Debye temperature, by material and method

w-InN. Calculations give 363 K with revPBE+D3, 380.2 K with DFT (LDA), 383.8 K with DFT-r2SCAN, 404 K with r2SCAN0 and 400 K with PBE0. Experiment gives 660 K (calorimetric, fit over narrow temperature range, heat capacity Debye fit) and 674 K (300 K).

perovskite KMgF3. Calculations give 546.7 K with DFT-PBEsol, 526.4 K with SevenNet-l3i5 (machine-learned potential), 527.1 K with DFT-PBE, 584.5 K with DFT (LDA) and 579 K with DFT-r2SCAN. Experiment gives 570 K (120 K, from elastic constants, VRH average of Reshchikova's) and 556.5 K (cubic perovskite, 293 K, from elastic constants, from room-temperature elastic constants, Hill average, ultrasonic pulse).

TiSi2-type RuAl2. Calculations give 606 K with DFT-HSE06, 563.3 K with DFT-PBE, 578.3 K with DFT-PBEsol, 626.8 K with HISS and 589 K with DFT (LDA). Experiment gives 520 K (orthorhombic TiSi2 type, ceramic, from elastic constants, ultrasonic pulse echo).

FeB-type YCu (Pnma). Calculations give 247 K with DFT-r2SCAN. Experiment gives 260 K (calorimetric, calorimetry 2-80 K).

half-Heusler NbFeSb. Calculations give 411.3 K with DFT-r2SCAN, 390.6 K with DFT-PBE, 406.8 K with DFT-PBEsol, 422 K with PBE0 and 410 K with DFT (LDA). Measurements give 375 K (polycrystal, calorimetric, C/T vs T² fit below 11 K).

LaNiSi2 (Cmcm). Calculations give 439 K with DFT-r2SCAN. In the lab it is 451 K (calorimetric, low-temperature heat capacity).

geikielite (MgTiO3) (R-3). Calculations give 733.5 K with DFT-PBEsol, 749.5 K with PET-MAD-S 1.6+D3(BJ) (machine-learned potential), 760.4 K with DFT-r2SCAN, 711.8 K with DFT-PBE and 749.9 K with DFT (LDA). Measurements give 687 K (from elastic constants, from the density and sound velocities measured by Liebermann).

SrPtAs (P63/mmc). Calculations give 235 K with DFT-r2SCAN. In the lab it is 241 K (calorimetric, low-temperature heat capacity) and 208 K (calorimetric, low-temperature heat capacity).

AlB2-type UB2. Calculations give 594 K with DFT-r2SCAN. Measurements give 490.4 K (polycrystal, from elastic constants, resonant ultrasound).

half-Heusler HfCoSb. Calculations give 364 K with DFT-r2SCAN. Experiment gives 340 K (polycrystal, from elastic constants, from speeds of sound).

PbMo6Se8 (R-3). Calculations give 214 K with DFT-r2SCAN. Measurements give 294 K.

cubic Laves phase LaAl2 (Fd-3m). Calculations give 366 K with DFT-PBE, 370.6 K with DFT-PBEsol, 375.5 K with DFT-r2SCAN, 373.1 K with DFT (LDA) and 301.1 K with PET-OMAD-S (machine-learned potential). Measurements give 374 K (cubic Laves), 331 K (calorimetric) and 352 K (calorimetric, low-temperature heat capacity).

cubic GaSb. Calculations give 254.3 K with DFT-PBEsol, 277 K with PBE0, 263.5 K with DFT (LDA), 259.1 K with DFT-r2SCAN and 241 K with BEEF-vdW. Experiment gives 269 K and 266 K.

EuB6 (Pm-3m). Calculations give 633.4 K with PET-OMat-S (machine-learned potential), 728 K with DFT-r2SCAN and 695.6 K with DFT-PBEsol. Experiment gives 735 K.

cubic perovskite KMnF3. Calculations give 390.6 K with DFT-PBEsol, 394 K with PET-OMat-S (machine-learned potential), 412 K with DFT-r2SCAN, 401.7 K with PET-OMat-S+D3(BJ) (machine-learned potential) and 381.4 K with DFT-PBE. Experiment gives 408.7 K (perovskite, single crystal, 298 K, from elastic constants, from Hill average velocities, ultrasonic pulse) and 418 K (295 K, from elastic constants).

C54 TiSi2 (Fddd). Calculations give 677 K with PET-OMAD-S (machine-learned potential), 735 K with DFT-PBEsol, 687.5 K with PET-OMat-S (machine-learned potential) and 741 K with DFT-r2SCAN. Measurements give 662 K (single crystal, calorimetric, T^3 term of the specific heat) and 727 K (single crystal, from elastic constants, Hill average of Nakamura's measured single-crystal elastic constants).